* rock-salt PaC: DFT (r2SCAN) energy above hull 0.0 meV/atom, cohesive energy 7.57 eV/atom, states at Fermi level 0.77 per eV per atom, unenhanced Sommerfeld coefficient 3.64 mJ/(mol K²), density 12.27 g/cm³, formation energy with spin-orbit coupling -0.623 eV/atom
* In9Cu2Y3 (Immm, No. 71): DFT (r2SCAN) energy above hull 101 meV/atom, cohesive energy 3.33 eV/atom, states at Fermi level 0.37 per eV per atom, unenhanced Sommerfeld coefficient 12.2 mJ/(mol K²), density 7.33 g/cm³
* PaRb8O6 (R-3, No. 148): r²SCAN+rVV10 energy above hull 0.0 meV/atom, cohesive energy 3.93 eV/atom, states at Fermi level 0.12 per eV per atom, unenhanced Sommerfeld coefficient 4.2 mJ/(mol K²), density 3.74 g/cm³, formation energy with spin-orbit coupling -1.897 eV/atom
* BiZr4N2S (P-6m2): DFT (r2SCAN) energy above hull 118 meV/atom, cohesive energy 6.14 eV/atom, states at Fermi level 0.44 per eV per atom, unenhanced Sommerfeld coefficient 8.32 mJ/(mol K²), density 7.95 g/cm³, formation energy with spin-orbit coupling -1.435 eV/atom
* BaAsS3 (P21/c, No. 14): r²SCAN+rVV10 vibrational entropy (50 K) 24.5 J/(mol K), vibrational entropy (100 K) 64.0 J/(mol K), vibrational entropy (200 K) 126.0 J/(mol K), vibrational entropy (298 K) 169.5 J/(mol K), vibrational entropy (600 K) 252.5 J/(mol K), vibrational entropy (1000 K) 315.0 J/(mol K)
* (001)-oriented SnV surface (I4/mmm, No. 139), 7.4 Å film: PBEsol+DMFT electronic heat capacity coefficient γ 4.506 mJ/(mol K²)
* D022 TaPd3 (I4/mmm): DFT (r2SCAN) energy above hull 0.0 meV/atom, cohesive energy 5.55 eV/atom, states at Fermi level 0.33 per eV per atom, unenhanced Sommerfeld coefficient 3.12 mJ/(mol K²), density 13.68 g/cm³, formation energy with spin-orbit coupling -0.483 eV/atom; vs experiment: formation enthalpy -144.4 kJ/mol (direct synthesis calorimetry at 1473 K)
* olivine-type ZnNa2Cl4: DFT (r2SCAN) vibrational entropy (50 K) 36.4 J/(mol K), vibrational entropy (100 K) 98.7 J/(mol K), vibrational entropy (200 K) 194.6 J/(mol K), vibrational entropy (298 K) 259.0 J/(mol K), vibrational entropy (600 K) 377.3 J/(mol K), vibrational entropy (1000 K) 466.2 J/(mol K)
* Ag2CdPuO6 (R-3): DFT (r2SCAN) energy above hull 102 meV/atom, cohesive energy 4.01 eV/atom, states at Fermi level 0.41 per eV per atom, unenhanced Sommerfeld coefficient 9.6 mJ/(mol K²), density 8.22 g/cm³, formation energy with spin-orbit coupling -1.369 eV/atom
* ZrRuCoGe (P4/nmm): PBEsol+DMFT electronic heat capacity coefficient γ 6.060 mJ/(mol K²)
* A15 AlNb3: PBEsol+DMFT electronic heat capacity coefficient γ 19.036 mJ/(mol K²); vs experiment: Sommerfeld coefficient 30 mJ/(mol K²) (A15, unirradiated, derived from upper critical field slope, Hc2 slope and resistivity)
* CuNiSr2 (P63/mmc, No. 194): PBEsol+DMFT at 600 K with a fixed double counting magnetic ions' share of the states at the poorer edge of the gap by DMFT, taken as 0 if there is no gap or a wide band sets it 0.00 %, electronic heat capacity coefficient by DMFT 8.8 mJ/(mol K²)
* hexagonal WC (P-6m2): DFT (r2SCAN) electron phonon coupling lambda 0.16, three lowest branches share of lambda 45 %, superconducting temperature 0.00 K, superconducting temperature anisotropic 0.00 K, Sommerfeld coefficient with phonon enhancement 0.74 mJ/(K² mol of formula units), states of both spins at Fermi level 0.14 per eV per atom; vs experiment: Sommerfeld coefficient 0.79 mJ/(mol K²); WC (fcc, Fm-3m): superconducting temperature 10 K
* Ni7Si (Fm-3m): DFT (r2SCAN) energy above hull 20 meV/atom, cohesive energy 4.85 eV/atom, states at Fermi level 0.85 per eV per atom, unenhanced Sommerfeld coefficient 16.08 mJ/(mol K²), density 8.68 g/cm³
* Ti2CrTe4 (C2/m, No. 12): DFT (r2SCAN) energy above hull 0.0 meV/atom, cohesive energy 3.88 eV/atom, states at Fermi level 0.26 per eV per atom, unenhanced Sommerfeld coefficient 4.20 mJ/(mol K²), density 6.16 g/cm³, formation energy with spin-orbit coupling -0.737 eV/atom
* In5ZnPd6 (Immm, No. 71): DFT (r2SCAN) energy above hull 16 meV/atom, cohesive energy 3.73 eV/atom, states at Fermi level 0.31 per eV per atom, unenhanced Sommerfeld coefficient 8.9 mJ/(mol K²), density 10.47 g/cm³